First-principles data

We ran HSE06+SOC on holes in the valence band of iridarsenite (IrAs₂) and found that its S at carrier concentration 1e+18 cm⁻³ and T = 900 K is 718 μV K⁻¹, its S at carrier concentration 1e+19 cm⁻³ and T = 900 K is 524 μV K⁻¹, its S at carrier concentration 1e+20 cm⁻³ and T = 900 K is 330 μV K⁻¹ and its S at carrier concentration 1e+21 cm⁻³ and T = 900 K is 154 μV K⁻¹.
We ran RPA+ on r²SCAN's orbitals on V(O)⁰ (on the site with bonds of Al 1.75, Al 1.75, Al 1.87 Å) in θ-Al₂O₃ (neutral) (remark: this method missed its lab check) and found that its E_f relative to half a free O₂ molecule is 6.75 eV.
When CaHfSi2O7 in C2 is calculated with r2SCAN, the V/N is 12.3 Å³/atom.
When CdZnSe2 in P-4m2 is calculated with ensemble Monte Carlo (on r²SCAN's valleys corrected by HSE06), the transient electron drift velocity averaged over the initial 50 nm at 100 kV/cm is 3.68 10⁷ cm/s and the electron drift velocity at 100 kV/cm is 0.79 10⁷ cm/s.
We ran r²SCAN+rVV10 on a BeO (112̄0)/TiNb₃O₆ (112̄0) stack and found that its work of separation is 0.687 J/m², its minimum distance across the interface d_min is 1.62 angstrom and its interface dipole is 0.423 eV.
We ran r2SCAN on HfZrTiNi₃PdAs₄ in Pm and found that its magnitude of CQ(Zr) is 24.0 MHz, its highest pure quadrupole resonance frequency of zirconium is 6.58 MHz, its Ti-site Vzz is -1.82 ×10²¹ V/m², its quadrupole asymmetry parameter for titanium is 0.71, its magnitude of CQ(Ti) is 10.9 MHz and its highest pure quadrupole resonance frequency of titanium is 2.20 MHz.
We ran r2SCAN on SrNbF₆ in R3̄m and found that its energy above the convex hull is 62 meV/atom, its energy of cohesion is 5.31 eV/atom and its theoretical density is 2.89 g/cm^3.
When GaAmTeO₆ in P3̄1c is calculated with r2SCAN, the width of the fully spin-polarized energy window below the VBM is 2.13 eV and the CBM offset between the two spin channels is 1.27 eV.
When Mg₆InSn₂ in Immm is calculated with r2SCAN, the elastic constant C11 is 70.3 GPa, the elastic constant C12 is 38.8 GPa, the elastic constant C13 is 28.4 GPa, the elastic constant C22 is 64.1 GPa, the elastic constant C23 is 30.3 GPa and the elastic constant C33 is 88.0 GPa.
We ran r²SCAN+rVV10 shifted to the HSE06 gap on K₂Se₅ in C2/m and found that its index of refraction for 589 nm light polarized perpendicular to the bc-plane is 2.89, its n (E ∥ b, λ = 589 nm) is 4.33 and its refractive index at 589 nm for light polarized along c is 4.40.
We ran r²SCAN+rVV10 on RuAl (110) deposited on BeO (101̄0) (remark: this method failed a lab check: a work of adhesion's change between two substrates) and found that its work of separation is 0.93 J/m², its work of adhesion (lesser of the work of separation and twice the metal surface energy) is 0.93 J/m² and its equilibrium wetting angle θeq is 131 degrees.
We ran the RPA on formation and cohesion (on r²SCAN's orbitals) on D019 Fe3Sn in P63/mmc (remark: from white Sn) and found that its E_f (RPA) is 0.00 eV/atom.
When NaSr2Co8Be3Si5 in P4/mmm is calculated with r2SCAN, the formation energy per atom is -0.44 eV/atom.
When electron carriers in C54 RuAl₂ is calculated with r²SCAN+SOC (remark: The undoped crystal's own electrons and holes change the coefficient by 10 μV/K or more up to 10¹⁹ per cm³ at 300 K, up to 10²⁰ at 600 K and up to 10²⁰ at 900 K, and the second set's often at heavier doping and lower temperature too. Those values, of which some even have their sign reversed, hang on the gap, and on giving electrons and holes the same relaxation time. HSE06 gives these bands a gap of 0.58 eV), the maximum power factor per unit relaxation time (PF/τ) at room temperature is 14 ×10¹⁰ W/(m K² s), the maximum power factor per unit relaxation time (PF/τ) at 600 K is 51 ×10¹⁰ W/(m K² s) and the maximum power factor per unit relaxation time (PF/τ) at 900 K is 92 ×10¹⁰ W/(m K² s).
When RhPtAuIn in F4̄3m is calculated with r2SCAN, the number of electrons in occupied 4d states per Rh atom is 8.5, the rhodium 4d band centre (filled states only, Fermi level at zero) is -1.79 eV, the number of electrons in occupied 5d states per Pt atom is 9.1, the platinum 5d band centre (filled states only, Fermi level at zero) is -3.05 eV, the number of electrons in occupied 5d states per Au atom is 9.6 and the gold 5d band centre (filled states only, Fermi level at zero) is -4.38 eV.
When Na₂CaRuCl₈ in P2/m is calculated with r²SCAN+rVV10, the net magnetic moment μ is 0.00 Bohr magnetons per atom.
When CuInTiS3 in P21/m is calculated with r²SCAN+SOC, the valence-band spin splitting is 0.00 meV, the valence-band spin-splitting strength αv is 0.00 eV Å, the CB spin splitting is 0.00 meV and the spin-splitting coefficient αCB is 0.00 eV Å.
We ran PET-OMat-S (machine-learned potential) on LaMnPtGe₂ in I4̄m2 ((001) plane strained biaxially by -3%, remaining dimensions unchanged) and found that its E_strain is 17.11 meV/atom and its mean in-plane stress σ∥ (positive = tensile) is -5.487 GPa.
We ran r²SCAN+U on NH₄NiGa₂(PO₄)₃·2H₂O in C2/c and found that its net magnetic moment μ is 0.07 Bohr magnetons per atom.
When YPt4Ag in F-43m is calculated with r2SCAN, the bulk modulus B is 185 GPa.
When LiTaCl₆ in P3̄1m is calculated with HSE06, the computed lowest direct bandgap is 3.78 eV, the computed SOC-corrected band gap is 3.72 eV and the computed minimum direct band gap with spin-orbit coupling is 3.75 eV.
We ran SCAN0 on C10H8N6 in P21/c and found that its computed band gap is 4.87 eV.
We ran r2SCAN on NiPt₂Si₆ in P3̄m1 and found that its V/N is 15.1 Å³/atom.
We ran r²SCAN+rVV10 on the (100) surface plane of GaAl₃Sb₄ in P4̄3m (terminated by a half-occupied layer of GaAl over 2 Sb) and found that its outward relaxation of surface Ga atoms relative to the slab center is -0.22 angstrom and its outward relaxation of surface Al atoms relative to the slab center is -1.87 angstrom.
We ran r²SCAN+rVV10 on Na2EuMgSb2 in Pmc21 and found that its DOS effective mass md* of the conduction band is 0.60 m_e, its 300 K effective density of conduction-band states NC is 1.2e+19 per cm³, its energy separation to the next conduction band of the same spin is 0.28 eV, its separation between Ec↑ and Ec↓ is 0.20 eV, its hole effective mass is 3.3 m_e and its m*_DOS,h is 2.5 m_e.
We ran MACE-MPA-0 (machine-learned potential) on Sn₃TeO₄Br₂ in Amm2 (remark: doubtful: it relaxed to a cell whose proportions differ from the given one's by over 8%) and found that its bulk modulus B is 35 GPa.
When PbS (NaCl type, Fm-3m) is measured, the band gap is 0.42 eV. When PbS (rocksalt, Fm-3m) is measured, the smallest direct gap is 0.41 eV (300 K). We ran r²SCAN+rVV10 on PbS in I4/mmm and found that its computed lowest direct bandgap is 1.72 eV and its computed SOC-corrected band gap is 0.67 eV.
We ran LDA on Te₄As₃PS₂ in Cm and found that its V/N is 24.0 Å³/atom.
Experimentally, ZrSiO4 (I41/amd) has a formation enthalpy of -2024 kJ/mol, or -3.496 eV/atom (298 K, NIST-JANAF thermochemical tables). When ZrSiO₄ in I4̄m2 is calculated with PBEsol, the formation energy per atom is -2.96 eV/atom.
When La₃PtGa₁₀ in Pmmm is calculated with r2SCAN, the interband part of Im ε(ω) at a photon energy of 3 eV is 17 and the interband part of Im ε(ω) at a photon energy of 5 eV is 8.7.
We ran r²SCAN, of the electrons alone, at long wavelengths on Y₃BiO₆ in R3̄ and found that its linear birefringence is 0.081 and its refractive index (RI) is 2.101.
We ran r²SCAN+rVV10 on Ag₂CuSbSe₄ in I4̄2m and found that its average net Bader charge per Ag atom is 0.32 e, its average net Bader charge per Cu atom is 0.46 e, its average net Bader charge per Sb atom is 1.11 e and its average net Bader charge per Se atom is -0.55 e.